Values from experiment

PH4I (tetragonal, P4/nmm, Z = 2) | experimental | conventional cell volume 185.7 Å³, or 15.48 Å³ per atom
YPdBi (half-Heusler C1b, F-43m, 12 atoms per cell, powder XRD) | experimental | conventional cell volume 292.5 Å³, or 24.37 Å³ per atom
Tb4SiBr6 (Pbam, Z = 2, 293 K, diffraction) | experimental | conventional cell volume 731.4 Å³, or 33.25 Å³ per atom
K4Ru2OCl10 (tetragonal, I4/mmm, Z = 2, single crystal, X-ray diffraction) | experimental | conventional cell volume 854.4 Å³, or 25.13 Å³ per atom
AgMo6Br13 (P-1, 40 atoms per cell, diffraction) | experimental | conventional cell volume 1077 Å³, or 26.92 Å³ per atom
SrErCuS3 (Cmcm, Z = 4, 298 K, diffraction) | experimental | conventional cell volume 514 Å³, or 21.42 Å³ per atom
AmSe (NaCl type, Fm-3m, Z = 4) | experimental | conventional cell volume 197.2 Å³, or 24.65 Å³ per atom
PoO2 (Fm-3m, Z = 4, diffraction) | experimental | conventional cell volume 179.1 Å³, or 14.93 Å³ per atom
CeB6 (cubic, Pm-3m, 7 atoms per cell) | experimental | conventional cell volume 70.86 Å³, or 10.12 Å³ per atom
KY2CuS4 (Cmcm, 32 atoms per cell, diffraction) | experimental | conventional cell volume 720 Å³, or 22.50 Å³ per atom
FeSe (NiAs type, P63/mmc, Z = 2, 298 K) | experimental | conventional cell volume 67.18 Å³, or 16.80 Å³ per atom
H12PdC5N2Cl2 (Pnma, 88 atoms per cell, 120 K, diffraction) | experimental | conventional cell volume 845.9 Å³, or 9.61 Å³ per atom
Sm3AuO6 (P-1, Z = 1, diffraction) | experimental | conventional cell volume 144.6 Å³, or 14.46 Å³ per atom
AlRu (Pm-3m, 2 atoms per cell, diffraction) | experimental | conventional cell volume 26.77 Å³, or 13.39 Å³ per atom
Al2SiO5 (Pnma, Z = 4, diffraction) | experimental | conventional cell volume 331.2 Å³, or 10.35 Å³ per atom
CuAs2O4 (P42/mbc, 28 atoms per cell, diffraction) | experimental | conventional cell volume 411.4 Å³, or 14.69 Å³ per atom
CeReB4 (Pbam, Z = 4, diffraction) | experimental | conventional cell volume 253.3 Å³, or 10.56 Å³ per atom
CsMnF3 (hexagonal, P63/mmc, Z = 6, 298 K, X-ray diffraction) | experimental | conventional cell volume 503.9 Å³, or 16.80 Å³ per atom
Cr3Ga4 (C2/m, Z = 6, diffraction) | experimental | conventional cell volume 610.4 Å³, or 14.53 Å³ per atom
AgNbO3 (tetragonal P4/mbm, P4/mbm, 10 atoms per cell, 733 K) | experimental | conventional cell volume 123.4 Å³, or 12.34 Å³ per atom
SbClO2F6 (P2/c, 20 atoms per cell, 100 K, diffraction) | experimental | conventional cell volume 297.2 Å³, or 14.86 Å³ per atom
GdCu5 (P6/mmm, 6 atoms per cell, diffraction) | experimental | conventional cell volume 89.78 Å³, or 14.96 Å³ per atom
CdH16C6Br4N2O (P212121, Z = 4, 296 K, diffraction) | experimental | conventional cell volume 1390 Å³, or 11.58 Å³ per atom
NaMgBO3 (C2/c, Z = 4, 295 K, diffraction) | experimental | conventional cell volume 240.4 Å³, or 10.02 Å³ per atom